DFT results

| crystal | space group | case | method | remark | result | lab value |
|---|---|---|---|---|---|---|
| LaCsSe2 | R-3m, #166 | - | r²SCAN+rVV10 | - | density 4.99 g/cm3; energy relative to competing phases -126 meV/atom; cohesion energy 4.70 eV/atom | - |
| Sc3Ru | I-42m | - | PBEsol, from the Fermi surface | - | directionally averaged Drude plasma energy 1.44 eV | - |
| AlGaBaTe4 | P4/nbm, #125 | - | G0W0@r²SCAN (with r²SCAN's spin-orbit coupling added) | - | calculated G0W0+SOC direct band gap 1.91 eV; calculated offset of the smallest direct gap above the band gap in G0W0 with SOC 0.00 eV | - |
| TlAuCl4 | C2/c | - | r²SCAN+rVV10 | - | atomic volume 27.2 Å^3/atom | volume 28.26 Å³/atom (diffraction) |
| half-Heusler PtHfGe | F-43m, #216 | +1.6% uniaxial deformation along [001] | r²SCAN | doubtful | effective mass of electrons 1.02 m0 | - |
| B2 AgSc | - | - | GGA-PBEsol | - | elastic stiffness constant C44 49.06 GPa; ν_VRH 0.333; aggregate compressional wave velocity VP 4.590 km/s; transverse sound velocity vt of the polycrystalline aggregate 2.296 km/s; Debye temperature (elastic) 285.6 K | - |
| L12 Pt3Ag | - | - | PET-OMAD-S (machine-learned potential) | - | bulk modulus 219 GPa | - |
| Ca3As2 | P-4m2 | - | r²SCAN+rVV10 | - | atomic volume 33.0 Å^3/atom | - |
| Sr2SiO4 | Fddd | no spin | r²SCAN | - | bulk modulus 92 GPa | - |
| RuPtAgGa | F-43m | - | rVV10 | - | min. optical phonon freq. at Γ (imag. as negative) 118.2 cm⁻¹ | - |
| fluorite-type strontium fluoride | - | pressure: 15 GPa | PET-OMAD-S (machine-learned potential) | - | atomic volume 13.7 Å^3/atom | SrF2 (Fm-3m) at ambient pressure: volume 15.54 Å³/atom (diffraction) |
| 2H-silicon carbide | - | ε_biax = -1.5% in the (0001) plane | GGA-PBEsol | - | perpendicular strain ε⊥ along the (0001) normal 0.315 % | - |